DFT results

Formula	Symmetry	Functional	Volume by AFQMC [Å³ per atom]	Correction by AFQMC to the volume [%]	experiment
tetragonal Ba₃In₂O₅Cl₂	I4/mmm, #139	AFQMC on the volume (with the RPA's size correction)	18.64	-1.6	volume 18.64 Å³/atom (diffraction)